Computed values

- In0.3125Al0.6875P/Al0.0625Ga0.9375As0.75P0.25 on GaAs0.75P0.25(001): HSE06 + spin-orbit coupling electron barrier from In0.3125Al0.6875P into Al0.0625Ga0.9375As0.75P0.25 0.219 eV, hole barrier from In0.3125Al0.6875P into Al0.0625Ga0.9375As0.75P0.25 -0.705 eV, calculated bandgap of In0.3125Al0.6875P 2.182 eV, calculated bandgap of Al0.0625Ga0.9375As0.75P0.25 1.697 eV
- GaAl3Sb4 (space group I-42m): r2SCAN+rVV10 total magnetic moment per atom 0.00 Bohr magnetons per atom
- Au6InSn (space group I4/mmm): r²SCAN shear modulus G 19.7 GPa, E 55.8 GPa, ν 0.42, ρ_calc 15.3 g/cm3, bulk modulus −V(∂P/∂V) 106 GPa, universal anisotropy index A^U 1.4
- C16H14Cl2Mo2N6O5 (space group P-1, no. 2): HSE06 calculated VBM–CBM gap 2.96 eV
- Hf5Fe4Ni (space group P4/mmm, no. 123): r²SCAN bare plasma frequency ω_pl 3.19 eV, root-mean-square Fermi velocity 3.70 ×10⁵ m/s, ρ_0 × λ 19.4 ×10⁻¹⁶ Ω m², lowest plasma frequency ω_p 2.47 eV, maximum plasma frequency 3.49 eV, figure of merit ρλ along the optimal transport axis 16.6 ×10⁻¹⁶ Ω m²
- Li2GaScO4 (space group I-4, no. 82), cell parameters taken from Li2GaAlO4: r²SCAN min. optical phonon freq. at Γ (imag. as negative) 214.9 cm^-1
- K5Pa3Te8 (space group R-3m, no. 166): r2SCAN+rVV10 occupied Te 5s band center relative to the valence band maximum -11.18 eV, number of electrons in occupied 5p states per Te atom 4.7, occupied Te 5p band center relative to the valence band maximum -2.78 eV
- CaTi4SiN3 (010) (space group Cmcm, no. 63): r²SCAN E_surf 0.54 J/m2
- Ba2BiInS5 (space group Cmc21), In vacancy, in the growth that favours it most: r2SCAN+rVV10 with HSE06 band edges (remark: further charges may be stable) formation energy ΔE_f with the Fermi level at the center of the bandgap 1.29 eV
- ZnScGaZrN4 (space group R3m): r²SCAN total magnetic moment per atom 0.00 Bohr magnetons per atom
- Y4Bi2PTe (space group P2/m, no. 10): r2SCAN+rVV10 ρ × λ (worst axis) 30.6 ×10⁻¹⁶ Ω m²
- Zr5Al2C3 (space group R-3m, no. 166): r²SCAN number of electrons in occupied 4d states per Zr atom 2.9, mean energy of the filled zirconium 4d states measured from the Fermi level -2.47 eV, number of electrons in occupied 3p states per Al atom 2.2, mean energy of the filled aluminum 3p states measured from the Fermi level -1.85 eV, number of electrons in occupied 2p states per C atom 3.3, mean energy of the filled carbon 2p states measured from the Fermi level -2.96 eV
- TaNbMo2 (space group P4/mmm, no. 123): r²SCAN (remark: metallic, and in good metals electrons carry most of the heat) Wiedemann–Franz estimate of κ_e at T = 300 K 150 W m-1 K-1, B/G 2.94, longitudinal wave speed c_L 5.42 km s⁻¹, transverse speed of sound 2.62 km s⁻¹, average sound speed v_avg 2.94 km s⁻¹, T_D 343 K, theoretical minimum κ_L 0.91 W m-1 K-1
- La6Mg23Ir (space group Fm-3m, no. 225): r²SCAN bare plasma frequency ω_pl 2.10 eV, root-mean-square Fermi velocity 2.25 ×10⁵ m/s, ρ_0 × λ 27.6 ×10⁻¹⁶ Ω m²
- CdIn2SnAs4 (space group I-42m, no. 121), evaluated at temperature T = 600 K: r2SCAN+rVV10 median free path ℓ of the phonons that carry heat 130 nm, median v_g of heat-carrying phonons 2.1 km s⁻¹, median heat-carrier lifetime 59 ps
- Ir2SiO7 (space group P1, no. 1): r2SCAN+rVV10 ρ_calc 7.76 g/cm3, formation energy with respect to competing phases 68 meV/atom, E_coh per atom 5.44 eV per atom, electronic DOS g(E_F) 0.32 per eV per atom
- NaCrSi2O6 (space group C2/c, no. 15), evaluated at temperature T = 300 K: r2SCAN+U median free path ℓ of the phonons that carry heat 42 nm, median v_g of heat-carrying phonons 4.2 km s⁻¹, median heat-carrier lifetime 9.8 ps
- Hf3CuN (space group Cmcm, no. 63): r²SCAN DOS at E_F with SOC 0.60 per eV per atom, cohesive energy with SOC 6.30 eV per atom
- half-Heusler ZrCoSb (space group F-43m): OFR2 isotropic shear modulus 84.4 GPa, aggregate Young's modulus 213 GPa, effective isotropic Poisson ratio 0.260, elastic constant C11 291 GPa, elastic constant C12 75.6 GPa, elastic constant C13 75.6 GPa [lab value: Young's modulus = 207 GPa (sound velocities)]
- potassium hexabromoosmate (space group I4/mmm, no. 139): HSE06 calculated VBM–CBM gap 1.38 eV
- CaMnTi(PO4)3 (space group Cc, no. 9): r2SCAN+U one-dimensional rms displacement of Ca atoms at 0 K 0.054 Å, one-dimensional rms displacement of Mn atoms at 0 K 0.039 Å, one-dimensional rms displacement of Ti atoms at 0 K 0.039 Å, one-dimensional rms displacement of P atoms at 0 K 0.040 Å, one-dimensional rms displacement of O atoms at 0 K 0.063 Å
- rhombohedral Sb2Te3 (0001) covered by hexagonal CdS (0001)A: r2SCAN+rVV10 with HSE06 band edges hole barrier from CdS into Sb2Te3 -1.51 eV, electron barrier from Sb2Te3 into CdS 0.472 eV
- tetragonal CuAlS2 (110) covered by cubic BeSe (110): HSE06 hole barrier from BeSe into CuAlS2 -0.14 eV
- Ni6SbAs (space group P4/mmm, no. 123): r²SCAN bulk modulus −V(∂P/∂V) 171 GPa
- amorphous Sn42Si24Zr20In14 oxide: r2SCAN+rVV10 (remark: a learned potential made the glass; this method failed its lab check; its conductivities tend to be low) thermal conductivity at 600 K from Allen-Feldman theory 0.866 W m-1 K-1
- KCoO2 (space group P4/nmm): r2SCAN+U vibrational Helmholtz energy A_vib at 50 K 55 meV/atom, vibrational Helmholtz energy A_vib at 100 K 53 meV/atom, vibrational Helmholtz energy A_vib at 200 K 41 meV/atom, vibrational Helmholtz energy A_vib at 298 K 21 meV/atom, vibrational Helmholtz energy A_vib at 600 K -79 meV/atom, vibrational Helmholtz energy A_vib at 1000 K -268 meV/atom
- BaSrPd2P2 (space group P-3m1, no. 164): HSE06 min. optical phonon freq. at Γ (imag. as negative) 72.05 cm^-1
- In3AlN4 (space group I-42m, no. 121): r2SCAN+rVV10 total magnetic moment per atom 0.00 Bohr magnetons per atom
- NbS2Br2 (space group P-1, no. 2): r2SCAN+rVV10 pressure coefficient of the band gap dE_g/dP -46.3 meV/GPa, calculated bandgap volume deformation potential α_V 1.00 eV, calculated volume deformation potential of the minimum direct band gap 0.83 eV, bulk modulus −V(∂P/∂V) 21.7 GPa
- α′-FeCo, neutral vacant Co site (Vac_Co), in the cobalt-rich limit: r²SCAN unrelaxed E_form 2.22 eV, variation of the total magnetic moment -2.2 μ_B
- KLiMnBr6 (space group P312, no. 149): r2SCAN+U+rVV10 electron effective mass 5.60 mₑ
- Ga4TeSe3 (space group Pmn2_1, no. 31), Ge substituting for Ga (Ge_Ga) (site 3 of 4), on 1 of 16 sublattice sites: r2SCAN+D3(BJ) (remark: doubtful: the moment doesn't fit the electron count, so bands are partly filled on this k-mesh) calculated gap between the highest occupied and lowest unoccupied levels 0.000 eV